Calculated properties

Task: estimate the DFT-LDA result for rock-salt BaO (#225) (external pressure of 4 GPa) (remark: without LO-TO splitting).
Answer: ω_max(Γ) 110 cm-1
In the lab, BaO (Fm-3m) at ambient pressure shows a highest zone-centre phonon of 146 cm⁻¹ (infrared TO mode).

Q: What does r2SCAN with HSE06 band edges give for Ru3Cr on amorphous SiO2 (remark: a learned potential made the glass; doubtful)?
A: The Schottky barrier height for holes is 4.918 eV.

Q: What does r2SCAN+U shifted to the HSE06 gap give for NiReF6 (#148)?
A: The refractive index n (λ → ∞) is 1.63, the electronic dielectric constant is 2.65, the index of refraction at 589 nm is 1.65, the long-wavelength Δn is 0.015, the Δn(589 nm) is 0.017 and the constringence is 40.

Task: estimate the r2SCAN meta-GGA result for MnP-type NiGe.
Answer: magnetization M 0.0 μ_B/atom

Q: What does r2SCAN meta-GGA give for Ni2PdCu5 (#12)?
A: The magnetization M is 0.0 μ_B/atom.

Q: What does r2SCAN + spin-orbit coupling give for YBiO4 (C2/c) (remark: The undoped crystal's own electrons and holes change the coefficient by 10 μV/K or more up to 10¹⁸ per cm³ at 900 K, and the second set's often at heavier doping and lower temperature too. Those values hang on the gap, and on giving electrons and holes the same relaxation time. r2SCAN usually makes a gap too narrow. HSE06 gives these bands a gap of 2.27 eV)?
A: The 900 K intrinsic carrier concentration is 6.7e+16 cm^-3.

Task: estimate the r2SCAN meta-GGA result for Mg4CuZn (#97).
Answer: interband part of Im ε(ω) at a photon energy of 3 eV 5.2 and interband part of Im ε(ω) at a photon energy of 5 eV 1.5

Task: estimate the r2SCAN+rVV10 result for Cs4BeBi2 (#166).
Answer: Be-site Vzz -1.04 ×10²¹ V/m², asymmetry parameter η of the Be EFG tensor 0.00, magnitude of e²qQ/h at the Be site 1.33 MHz, highest-frequency Be NQR line 0.663 MHz, Bi-site Vzz -6.66 ×10²¹ V/m² and asymmetry parameter η of the Bi EFG tensor 0.00

Task: estimate the r2SCAN meta-GGA result for NbVPd4 (#47).
Answer: Nb-site Vzz -4.18 ×10²¹ V/m², asymmetry parameter η of the Nb EFG tensor 0.54, magnitude of e²qQ/h at the Nb site 32.3 MHz, highest-frequency Nb NQR line 5.26 MHz, V-site Vzz 2.11 ×10²¹ V/m² and asymmetry parameter η of the V EFG tensor 0.84

Task: estimate the r2SCAN+U result for LaBiMn4O12 (#162).
Answer: density 6.14 g cm⁻³ and energy above the convex hull of competing phases -19 meV/atom

Q: What does r2SCAN+U+rVV10 give for Cs3V2Br9 (P63/mmc)?
A: The atomic volume is 33 Å³ per atom.

Q: What does r2SCAN meta-GGA give for RbOH·H2O (Cmc21)?
A: The root-mean-square displacement of Rb along one axis at 0 K is 0.055 Å, the root-mean-square displacement of O along one axis at 0 K is 0.082 Å and the root-mean-square displacement of H along one axis at 0 K is 0.134 Å.

Q: What does r2SCAN meta-GGA give for Ca3Ni2Sn3 (#12)?
A: The elastic constant C44 is 24.4 GPa, the elastic constant C55 is 16.9 GPa, the elastic constant C66 is 41.7 GPa, the elastic constant C15 is 1.4 GPa, the elastic constant C25 is -2.5 GPa and the elastic constant C35 is -1.1 GPa.

Task: estimate the r2SCAN meta-GGA result for CoTi2Se4 (#12).
Answer: magnetization M 0.0 μ_B/atom

Q: What does r2SCAN+rVV10 give for CdTe(111)B on a Bi2Te3(0001) substrate?
A: The work of interfacial separation is 0.40 J m-2 and the shortest nearest-neighbour distance across the interface is 3.16 Å.

Task: estimate the r2SCAN meta-GGA result for LaIr3Si2 (#74).
Answer: compression modulus 207 GPa